crystal	space group	case	method	remark	highest zone-center phonon [cm-1]	expt.
RbYSe2O6	Pnma	-	r2SCAN	without LO-TO splitting	864	-
molybdenum zirconium nitride (Mo2ZrN)	Cmmm	-	r2SCAN	without LO-TO splitting	551	-
Ag3FeV2O8	C2/c	-	r²SCAN+U	without LO-TO splitting	879	-
cubic CdS	F-43m	[110], [001] shear strain component = +4.5%	r2SCAN	without LO-TO splitting	230	CdS (F-43m): highest zone-centre phonon = 246 cm⁻¹ (film, 4.1 nm, 100 K, in situ resonant Raman)